DFT results

We ran r²SCAN on a (1 0 0)-oriented Li2PtSb surface (No. 216) (outermost layer a half-occupied layer of LiSb, subsurface LiPt) and found that its average surface stress (fxx + fyy)/2 (positive in tension) is 0.9 N/m.
When a (0 0 1)-oriented MnGaAl surface (No. 129) is calculated with r²SCAN, the work function φ is 4.3 eV.
When holes in Ag3VSe2S2 (No. 35) is calculated with HSE06 + SOC, the thermopower at 600 K for a doping level of 1e+18 cm⁻³ is 635 μV/K, the thermopower at 600 K for a doping level of 1e+19 cm⁻³ is 439 μV/K, the thermopower at 600 K for a doping level of 1e+20 cm⁻³ is 259 μV/K and the thermopower at 600 K for a doping level of 1e+21 cm⁻³ is 111 μV/K.
When Cd2ZnSe2S (Cmc21) is calculated with r2SCAN+rVV10, the modulus of rigidity is 18.9 GPa, the E-modulus is 51.5 GPa, the negative ratio of transverse to axial strain is 0.36, the D_calc is 5.31 g/cm³, the bulk modulus is 61.5 GPa and the universal anisotropic index is 0.20.
When S_Si-Al_Si in silicon is calculated with HSE, the (+1/0) thermodynamic transition level above the valence band edge is 0.91 eV and the (+1/0) thermodynamic transition level below the conduction band edge is 0.23 eV.
When ordered CaTa0.5Nb0.5N2 (No. 10) is calculated with r²SCAN, the plasma frequency is 4.75 eV, the rms band velocity at the Fermi level is 5.50 ×10⁵ m/s, the ρλ is 12.6 ×10⁻¹⁶ Ω m², the lowest free-carrier plasma energy is 3.50 eV, the maximum Drude plasma frequency is 5.29 eV and the ρ0λ along the best axis is 10.3 ×10⁻¹⁶ Ω m².
We ran HSE on barium tellurite (No. 62) and found that its theoretical Eg is 4.7 eV. As measured, BaTeO3 (P21/m) has an optical gap of 3.8 eV (from a Tauc plot for direct transitions, at an unstated temperature, by diffuse reflectance, on a powder).
We ran r2SCAN+rVV10 on La6P2SeS3 (C2/m) and found that its interband imaginary permittivity ε″ at 0.5 eV is 16, its interband imaginary permittivity ε″ at 0.75 eV is 3.5, its interband imaginary permittivity ε″ at 1 eV is 1.5, its interband imaginary permittivity ε″ at 1.25 eV is 0.94, its interband imaginary permittivity ε″ at 1.5 eV is 0.72 and its interband imaginary permittivity ε″ at 2 eV is 1.1.
When cobalt trifluoride (No. 65) is calculated with r2SCAN+U, the K0 is 118 GPa.
We ran r²SCAN on Ru5AlSi4 (No. 123) and found that its modulus of rigidity is 108 GPa, its E-modulus is 286 GPa, its negative ratio of transverse to axial strain is 0.32, its D_calc is 8.57 g/cm³, its bulk modulus is 266 GPa and its universal anisotropic index is 1.3.
When BiInTeS2 (P21/m) is calculated with r2SCAN+rVV10, the Pugh's ratio B/G is 1.63, the P-wave velocity VP is 3.04 km s⁻¹, the shear-wave speed cs is 1.77 km s⁻¹, the average sound speed v_avg is 1.96 km s⁻¹, the characteristic Debye temperature Θ is 192 K and the minimum lattice contribution to the thermal conductivity is 0.39 W/m·K.
When Ti2Rh3Cu (No. 164) is calculated with r²SCAN (remark: metallic, and in good metals electrons carry most of the heat), the Pugh's ratio B/G is 3.08, the P-wave velocity VP is 5.74 km s⁻¹, the shear-wave speed cs is 2.73 km s⁻¹, the average sound speed v_avg is 3.07 km s⁻¹, the characteristic Debye temperature Θ is 380 K and the minimum lattice contribution to the thermal conductivity is 1.1 W/m·K.
When hcp magnesium (biaxially strained by +2% in the (0001) plane) is calculated with LDA (remark: doubtful: the k-mesh, or the interpolation on it, may be too coarse), the lowest optical phonon frequency at Γ (imaginary shown as negative) is 131.8 1/cm.
When CsOsF8 (No. 129) is calculated with r²SCAN (remark: without LO-TO splitting), the highest-frequency Γ mode without LO–TO splitting is 660 1/cm.
We ran r2SCAN+U+rVV10 on NiNCl2 (No. 12) and found that its Curie point is 15 K, its magnetic ordering temperature in the mean-field approximation is 69 K, its θCW is 69 K and its magnon bandwidth is 30 meV.
We ran r2SCAN + SOC on electrons in Rb3BAs2 (No. 15) and found that its thermopower at 900 K for a doping level of 1e+18 cm⁻³ is -667 μV/K, its thermopower at 900 K for a doping level of 1e+19 cm⁻³ is -469 μV/K, its thermopower at 900 K for a doping level of 1e+20 cm⁻³ is -276 μV/K and its thermopower at 900 K for a doping level of 1e+21 cm⁻³ is -97 μV/K.
We ran r²SCAN on Ni2Ga3Ge (No. 160) and found that its E_form is -0.3 eV per atom.
We ran r2SCAN+U on CaTi2O4-type magnesium chromite and found that its phonon free energy at 50 K is 75 meV per atom, its phonon free energy at 100 K is 75 meV per atom, its phonon free energy at 200 K is 69 meV per atom, its phonon free energy at 298 K is 58 meV per atom, its phonon free energy at 600 K is -13 meV per atom and its phonon free energy at 1000 K is -160 meV per atom.
When hexagonal Ru(0001)/tetragonal SrO2(001) is calculated with r2SCAN+rVV10 with HSE06 band edges (remark: this method failed a lab check: a barrier's change between two metals on one substrate), the φBn is 3.89 eV and the φBp is 0.82 eV.
When NiWF6 (No. 148) is calculated with r²SCAN, the lowest optical phonon frequency at Γ (imaginary shown as negative) is 125.7 1/cm.
We ran r²SCAN on bct tin (No. 139) and found that its K0 is 51 GPa. Measurements on Sn (I4/mmm) find a bulk modulus of 56.65 GPa (body-centered tetragonal, high-pressure phase, extrapolated to zero pressure, diamond anvil XRD).
When copper metasilicate (No. 51) is calculated with r2SCAN+rVV10, the ∂Eg/∂p is 6.6 meV/GPa, the theoretical change in band gap per unit volumetric strain is -0.32 eV, the theoretical volume deformation potential of the minimum direct band gap is -0.45 eV, the d ln μ/d ln V of the magnetic moment μ is 0.04 and the bulk modulus is 47.7 GPa.
We ran GGA-PBEsol on CrBi4Te7 (No. 12) (biaxially strained by -0.8% in the (010) plane) and found that its distance from tellurium to the furthest atom in its first coordination sphere is 3.317 angstrom and its relative change in the (010) interplanar spacing is 0.730 %.
We ran r²SCAN on Ta2Te (No. 12) and found that its elastic stiffness C44 is 70.8 GPa and its elastic stiffness C66 is 72.3 GPa.
We ran r²SCAN on RbNaCoMnSe3 (No. 5) and found that its theoretical Eg is 1.1 eV.
We ran r²SCAN on a (1 1 1)-oriented Ta4NbB6 surface (No. 65) and found that its surface energy γ is 3.1 J/m².
We ran r2SCAN with HSE06 band edges on Sb_Ge in ordered Ge0.25Si0.75O2 (No. 154) and found that its ZPL (h⁺ capture at q = 0) is 3.60 eV, its reorganisation energy λ for hole capture by a centre of charge 0 is 1.70 eV, its mean phonon energy of the q → q + 1 hole-capture transition with q = 0 is 68 meV, its classical barrier height Eb for nonradiative h⁺ capture at q = 0 is 0.53 eV, its luminescence band maximum for radiative capture of a hole by the defect with charge 0 is 1.90 eV and its emission bandwidth at 300 K for hole capture by a center of charge 0 is 0.86 eV.
When SrV2O4 (No. 63) is calculated with PET-OMat-S (machine-learned potential), the lowest optical phonon frequency at Γ (imaginary shown as negative) is -210.6 1/cm.
When K3W3O10 (Cmcm) is calculated with r²SCAN, the volume per atom is 14 A^3/atom.
We ran r²SCAN on Y2CoAu (P4/mmm) and found that its interband imaginary permittivity ε″ at 0.5 eV is 34, its interband imaginary permittivity ε″ at 0.75 eV is 24, its interband imaginary permittivity ε″ at 1 eV is 36, its interband imaginary permittivity ε″ at 1.25 eV is 18, its interband imaginary permittivity ε″ at 1.5 eV is 14 and its interband imaginary permittivity ε″ at 2 eV is 13.
We ran r²SCAN on Mg4Zn2Ga5 (P2/m) and found that its bare intraband plasma frequency ħω_p is 7.80 eV, its lowest bare plasma energy over all polarisations is 6.94 eV, its lowest plasmon excitation energy is 13.16 eV, its plasmonic quality factor −ε1/ε2 at 633 nm is 1.7, its absorptance averaged over the solar spectrum in the opaque limit is 14 % and its light transmittance τv of a 10 nm layer is 16 %.
We ran r²SCAN on a (10-11)-oriented Ba3Y4O9 surface (No. 155) (outermost layer O, subsurface O and Ba) and found that its surface energy γ is 1.3 J/m².